Simulation summary

compound, space group, system, theory, remark, result, expt.
antifluorite Li2S, Fm-3m, -, DFT-PBEsol, -, directionally averaged lattice thermal conductivity κL at 300 K 13.30 W/m-K; isotropic average of the lattice thermal conductivity tensor at 300 K in the absence of isotopic disorder 13.88 W/m-K, -
AlBNP, P3m1, "biaxial ε∥ = +1.6%, (0001) plane", PET-MAD-S 1.6 (machine-learned potential), -, directionally averaged lattice thermal conductivity κL at 300 K 157.4 W/m-K; phonon thermal conductivity perpendicular to the c-axis at 300 K 179.5 W/m-K; κph ∥ c at 300 K 113.2 W/m-K; isotropic average of the lattice thermal conductivity tensor at 300 K in the absence of isotopic disorder 161.0 W/m-K, -
HgZnS2, P3m1, -, DFT-PBEsol, doubtful, directionally averaged lattice thermal conductivity κL at 300 K 2.027 W/m-K; phonon thermal conductivity perpendicular to the c-axis at 300 K 2.360 W/m-K; κph ∥ c at 300 K 1.362 W/m-K; isotropic average of the lattice thermal conductivity tensor at 300 K in the absence of isotopic disorder 2.066 W/m-K, -
zinc-blende GaP, F-43m, -, DFT-PBEsol, -, directionally averaged lattice thermal conductivity κL at 300 K 104.9 W/m-K; isotropic average of the lattice thermal conductivity tensor at 300 K in the absence of isotopic disorder 117.1 W/m-K, "thermal conductivity 0.77 W/(cm K) (cubic, 300 K)"
B1 SrS, -, under 6 GPa, PET-OMat-S (machine-learned potential), -, directionally averaged lattice thermal conductivity κL at 300 K 21.80 W/m-K; isotropic average of the lattice thermal conductivity tensor at 300 K in the absence of isotopic disorder 22.14 W/m-K, -
zinc-blende ZnO, -, -, PET-OMAD-S (machine-learned potential), -, directionally averaged lattice thermal conductivity κL at 300 K 52.92 W/m-K; isotropic average of the lattice thermal conductivity tensor at 300 K in the absence of isotopic disorder 58.70 W/m-K, "ZnO (wurtzite, P63mc): thermal conductivity 0.54 W/(cm K) (approximate value)"
InGaN2, R3m, +1.2% uniaxial deformation along [0001], PET-OMat-S (machine-learned potential), -, directionally averaged lattice thermal conductivity κL at 300 K 63.44 W/m-K; phonon thermal conductivity perpendicular to the c-axis at 300 K 64.94 W/m-K; κph ∥ c at 300 K 60.44 W/m-K; isotropic average of the lattice thermal conductivity tensor at 300 K in the absence of isotopic disorder 66.61 W/m-K, -
SrMg2Sb2, P-3m1, -, PET-MAD-S 1.6 (machine-learned potential), -, directionally averaged lattice thermal conductivity κL at 300 K 6.199 W/m-K; phonon thermal conductivity perpendicular to the c-axis at 300 K 6.205 W/m-K; κph ∥ c at 300 K 6.188 W/m-K; isotropic average of the lattice thermal conductivity tensor at 300 K in the absence of isotopic disorder 6.283 W/m-K, -
CdZn2S3, I-4m2, -, PET-OMAD-S (machine-learned potential), -, directionally averaged lattice thermal conductivity κL at 300 K 13.99 W/m-K; phonon thermal conductivity perpendicular to the c-axis at 300 K 15.31 W/m-K; isotropic average of the lattice thermal conductivity tensor at 300 K in the absence of isotopic disorder 14.96 W/m-K, -
K2NiF4-type Ba2SnO4, -, +1.6% uniaxial deformation along [001], PET-OMat-S (machine-learned potential), -, directionally averaged lattice thermal conductivity κL at 300 K 3.591 W/m-K; phonon thermal conductivity perpendicular to the c-axis at 300 K 4.301 W/m-K; κph ∥ c at 300 K 2.171 W/m-K; isotropic average of the lattice thermal conductivity tensor at 300 K in the absence of isotopic disorder 3.604 W/m-K, -
zinc-blende InP, -, under 6 GPa, PET-MAD-S 1.6 (machine-learned potential), -, directionally averaged lattice thermal conductivity κL at 300 K 51.97 W/m-K; isotropic average of the lattice thermal conductivity tensor at 300 K in the absence of isotopic disorder 52.46 W/m-K, "InP (F-43m): thermal conductivity 0.68 W/(cm K) (300 K, n-type)"
Ga3NP2, I-4m2, "biaxial ε∥ = -0.75%, (001) plane", PET-OMat-S (machine-learned potential), -, directionally averaged lattice thermal conductivity κL at 300 K 30.39 W/m-K; phonon thermal conductivity perpendicular to the c-axis at 300 K 31.95 W/m-K; isotropic average of the lattice thermal conductivity tensor at 300 K in the absence of isotopic disorder 31.30 W/m-K, -
chalcopyrite MgGeAs2, -, -, PET-OMAD-S+D3(BJ) (machine-learned potential), -, directionally averaged lattice thermal conductivity κL at 300 K 5.674 W/m-K; phonon thermal conductivity perpendicular to the c-axis at 300 K 5.760 W/m-K; κph ∥ c at 300 K 5.503 W/m-K; isotropic average of the lattice thermal conductivity tensor at 300 K in the absence of isotopic disorder 5.738 W/m-K, -
zinc-blende AlP, -, "biaxial ε∥ = +2%, (001) plane", PET-MAD-S 1.6 (machine-learned potential), -, directionally averaged lattice thermal conductivity κL at 300 K 106.8 W/m-K; phonon thermal conductivity perpendicular to the c-axis at 300 K 108.5 W/m-K; κph ∥ c at 300 K 103.5 W/m-K; isotropic average of the lattice thermal conductivity tensor at 300 K in the absence of isotopic disorder 106.8 W/m-K, "unstrained AlP (F-43m): thermal conductivity 0.9 W/(cm K) (300 K); unstrained AlP (sphalerite, F-43m): thermal conductivity 92 W/(m K) (300 K); unstrained AlP (zincblende, F-43m): thermal conductivity 0.9 W/(cm K)"
zinc-blende CdTe, F-43m, "biaxial ε∥ = +2.25%, (111) plane", PET-OMat-S+D3(BJ) (machine-learned potential), -, directionally averaged lattice thermal conductivity κL at 300 K 5.116 W/m-K; phonon thermal conductivity perpendicular to the c-axis at 300 K 5.288 W/m-K; κph ∥ c at 300 K 4.772 W/m-K; isotropic average of the lattice thermal conductivity tensor at 300 K in the absence of isotopic disorder 5.212 W/m-K, "unstrained CdTe (F-43m): thermal conductivity 0.06 W/(cm K) (298 K, approximate value), thermal conductivity 7.5 W/(m K) (300 K); unstrained CdTe (zincblende, F-43m): thermal conductivity 0.06 W/(cm K), or 6 W/(m K)"